r²SCAN run on orthorhombic W2NbTaB4 [#25] finished: ρ = 13.17 g/cm^3, ΔE vs. competing phases = 0 meV per atom, cohesive energy (E_coh) = 7.52 eV per atom, total density of states (TDOS) at EF = 0.35 per eV per atom
r²SCAN run on tetragonal Cu3Y4CaLi2 [#123] finished: ρ = 4.20 g/cm^3, ΔE vs. competing phases = 64 meV per atom, cohesive energy (E_coh) = 3.43 eV per atom, total density of states (TDOS) at EF = 0.72 per eV per atom
r²SCAN run on hexagonal Pb3Zr5O [#193] finished: ρ = 9.84 g/cm^3, ΔE vs. competing phases = 39 meV per atom, cohesive energy (E_coh) = 5.32 eV per atom, total density of states (TDOS) at EF = 0.60 per eV per atom
r2SCAN+rVV10 run on NbRuBi [I4/mmm] finished: ρ = 10.21 g/cm^3, cohesive energy (E_coh) = 5.34 eV per atom, total density of states (TDOS) at EF = 0.479 per eV per atom
r2SCAN+U run on rhombohedral AlMn15O24 [#148] finished: ρ = 4.90 g/cm^3, ΔE vs. competing phases = 0 meV per atom
GGA-PBEsol run on cubic Na4HCl3 [#221] finished: ρ = 1.986 g/cm^3, average distance from each atom to its closest neighbor = 2.752 angstrom, unit-cell edge length a = 5.503 angstrom, average distance d_avg from Cl to the 6 nearest atoms = 2.752 angstrom, average distance d_avg from H to the 6 nearest atoms = 2.752 angstrom
r²SCAN run on K2NaAlH5 [Cm] finished: ρ = 1.65 g/cm^3, ΔE vs. competing phases = 30 meV per atom, cohesive energy (E_coh) = 2.29 eV per atom
GGA-PBE run on rock salt NbC [#225] finished: ρ = 7.731 g/cm^3, average distance from each atom to its closest neighbor = 2.242 angstrom, unit-cell edge length a = 4.484 angstrom, avg. NN distance at the Nb site (6 neighbors) = 2.242 angstrom; vs experiment: density = 7.6 g/cm³ (rock-salt), a = 4.47 Å (rock salt cubic, powder, X-ray diffraction)